Computed values

Q: What does MACE-MPA-0 (machine-learned potential) give for magnesium lanthanum hafnium oxide (MgLa<sub>2</sub>HfO<sub>6</sub>) in R3?
A: The volume is 13 Å³/atom.

Q: What does DFT-PBEsol give for CuFSSr in P4/nmm?
A: The volume is 16 Å³/atom.
As measured, it has a volume of 16.94 Å³/atom (diffraction).

Task: estimate the DFT-r2SCAN result for rock-salt NbC in Fm-3m (no spin).
Answer: volume 11 Å³/atom
When NbC (Fm-3m) is measured, the volume is 11.16 Å³/atom (diffraction).

Task: estimate the vdW-DF result for SrLaAuIn intermetallic in F-43m.
Answer: volume 31 Å³/atom

Task: estimate the DFT-PBEsol result for CoIrPt<sub>4</sub>Al<sub>8</sub> intermetallic in C2/m ((010) biaxial strain, ε = -0.8%).
Answer: volume 15 Å³/atom

Q: What does DFT-r2SCAN give for MnAl<sub>3</sub> intermetallic in P-1 (spin polarisation off)?
A: The volume is 14 Å³/atom.

Q: What does PET-OMat-S (machine-learned potential) give for scandium cobalt titanium silicide (ScCoTiSi<sub>2</sub>) in C2/m?
A: The volume is 15 Å³/atom.

Task: estimate the r2SCAN-L result for Sc2HfZrN4 in P4/mmm (2 + 2 superlattice).
Answer: volume 12 Å³/atom

Task: estimate the r2SCAN+rVV10 result for cesium ytterbium telluride (CsYbTe<sub>4</sub>) in P4/nbm.
Answer: volume 37 Å³/atom

Q: What does DFT-r2SCAN give for Ta6MnAl in Pm-3?
A: The volume is 17 Å³/atom.

Q: What does r2SCAN+U give for strontium manganese fluoride (SrMn<sub>2</sub>F<sub>6</sub>) in P-31m?
A: The volume is 15 Å³/atom.

Task: estimate the DFT-r2SCAN result for SrCa2Ga3 in Cmmm.
Answer: volume 26 Å³/atom